DFT results

CaZn3O4 (Amm2) was studied in PBE (remark: doubtful), where its static dielectric constant ε_0 equals 10.
Cs2LiBiBr6 (Fm-3m) (uniaxial strain ∥ [111]: +1%) was studied in PBEsol, where its static dielectric constant ε_0 equals 17.
Within PBEsol, MgCd2ZnS4 (Pm) (+2.4% (001) biaxial strain, out-of-plane dimension fixed) is found to have a static dielectric constant ε_0 of 9.
R-Nb2O5 (C2/m) was studied in r2SCAN, where its static dielectric constant ε_0 equals 22. Measurements on Nb2O5 (amorphous) find a static permittivity of 41.4 (ac value).
Within PBEsol, Y2Hf2O7 (C2/m) is found to have a static dielectric constant ε_0 of 10.
Within PBEsol, Li4H8O4Br3Cl (Pm) is found to have a static dielectric constant ε_0 of 9.
Within PBEsol, Rb2Se (Fm-3m) (on the lattice of Rb2S) is found to have a static dielectric constant ε_0 of 5.
ScAlAs2 (P-4m2) was studied in PBEsol (remark: doubtful), where its static dielectric constant ε_0 equals 13.
Within r2SCAN+rVV10, BeP2O6 (C2/m) is found to have a static dielectric constant ε_0 of 4.
clinopyroxene NaInGe2O6 was studied in r2SCAN, where its static dielectric constant ε_0 equals 8.
Ba2ZrPbO6 (P4/mmm) was studied in PBEsol (remark: doubtful), where its static dielectric constant ε_0 equals 67.
rhombohedral perovskite LaAlO3 was studied in r2SCAN, where its static dielectric constant ε_0 equals 27. As measured, LaAlO3 (R-3c) has a static permittivity of 23.7 (rhombohedral, polycrystal, orientational average, capacitance).
Within r2SCAN+rVV10, KSeCN (P21/c) is found to have a static dielectric constant ε_0 of 5.
Within PBEsol, Ba2ZnMoO6 (Fm-3m) (remark: doubtful) is found to have a static dielectric constant ε_0 of 36.
Within r2SCAN+rVV10, NaSn2Br5 (C2/c) is found to have a static dielectric constant ε_0 of 41.
BAl2PAs2 (P3m1) was studied in PBEsol (remark: doubtful), where its static dielectric constant ε_0 equals 12.
LiSr2CuP2 (Pmmn) was studied in r2SCAN, where its static dielectric constant ε_0 equals 17.
Within r2SCAN+rVV10, CsI2Br (Pnma) is found to have a static dielectric constant ε_0 of 7.
Within r2SCAN+rVV10, molybdomenite (PbSeO3) is found to have a static dielectric constant ε_0 of 29.
Within r2SCAN, fergusonite LuTaO4 (C2/c) is found to have a static dielectric constant ε_0 of 19. Experiment gives LuTaO4 (M'-type fergusonite, P2/a, P2/c) a static permittivity of 16.2 (ceramic, 300 K, infrared reflectivity fit).
Within r2SCAN+rVV10, RuAsP (P21/c) is found to have a static dielectric constant ε_0 of 30.
CaBeO2 (I-42d) was studied in r2SCAN, where its static dielectric constant ε_0 equals 14.
Within PBE, SrMg2N2 (P-3m1) (-3.6% biaxial strain in the (0001) plane, other dimensions held) is found to have a static dielectric constant ε_0 of 18.
Li3PO4 (Pmn21) (lattice fixed to that of Li3VO4) was studied in PBEsol, where its static dielectric constant ε_0 equals 7.